{"compound": "LiNaSe", "space_group": "F-43m", "system": "(110) surface, t_film = 18.4 Å", "method": "SCAN", "remark": "doubtful: the cells may differ in a second way, such as a distortion that only some of them made, so their differences needn't come from the stated change", "surface ionization energy [eV]": 4.7}
{"compound": "InGaSe2", "system": "sheet, two layers, turned 180°, Se over In", "method": "r2SCAN+rVV10", "remark": "doubtful", "ionization energy [eV]": 6.1}
{"compound": "matlockite-type BaFI", "space_group": "P4/nmm", "system": "(100) surface, t_film = 11.5 Å", "method": "HSE06@PBE", "surface ionization energy [eV]": 5.8}
{"compound": "molybdite (molybdenum trioxide)", "system": "atomically thin sheet, 1L nanosheet", "method": "LDA", "surface ionization energy [eV]": 8.7, "experimental value": "MoO3 (Pnma): surface ionisation energy = 9.5 eV"}
{"compound": "In6Te2Se3S", "space_group": "Cm", "system": "sheet, 2 layers", "method": "PBE+D3(BJ)", "surface ionization energy [eV]": 5.4}
{"compound": "ordered In0.4Ga0.6P", "space_group": "R3m", "system": "(11-20) surface, t_film = 4.0 Å", "method": "LDA", "surface ionization energy [eV]": 5.6}
{"compound": "zincite (zinc oxide)", "system": "(10-10) surface, t_film = 5.7 Å", "method": "PBEsol", "surface ionization energy [eV]": 5.9, "experimental value": "surface ionisation energy = 7.82 eV ((10-10) face)"}
{"compound": "wurtzite indium arsenide", "system": "(11-20) surface, t_film = 10.7 Å", "method": "HSEsol", "surface ionization energy [eV]": 5.5, "experimental value": "InAs (F-43m): surface ionisation energy = 5.3 eV (photoemission threshold)"}
{"compound": "sodium nitrite", "space_group": "Imm2", "system": "(010) surface, t_film = 5.5 Å", "method": "PBE", "surface ionization energy [eV]": 6.4}
{"compound": "vacancy-ordered double perovskite cesium tellurium chloride", "system": "(111) surface, t_film = 12.1 Å", "method": "HSE06@PBE", "surface ionization energy [eV]": 6.6}
{"compound": "YAuS2", "space_group": "P3m1", "system": "(11-20) surface, t_film = 4.4 Å", "method": "revPBE", "surface ionization energy [eV]": 4.7}
{"compound": "Sn2ZrS6", "space_group": "C2/m", "system": "atomically thin sheet, 1L nanosheet", "method": "LDA", "surface ionization energy [eV]": 6.8}
{"compound": "germanium monosulfide", "system": "atomically thin sheet", "method": "LDA", "ionization energy [eV]": 4.7}
{"compound": "AlGaScN3", "space_group": "Imm2", "system": "(010) surface, t_film = 6.5 Å", "method": "PBEsol", "surface ionization energy [eV]": 4.5}
{"compound": "Cd4CsP3", "space_group": "R-3m", "system": "(11-20) surface, t_film = 10.9 Å", "method": "PBE+D3(BJ)", "surface ionization energy [eV]": 3.7}
{"compound": "titanium dioxide(B)", "system": "(001) surface, t_film = 12.5 Å", "method": "PBE+U", "surface ionization energy [eV]": 6.8, "experimental value": "TiO2 (P42/mnm): surface ionisation energy = 7.36 eV (single crystal, (001) face, photoelectron spectroscopy)"}
{"compound": "GaPO4", "space_group": "I-4", "system": "(100) surface, 9.9 Å film", "method": "SCAN", "surface ionization energy [eV]": 8.9}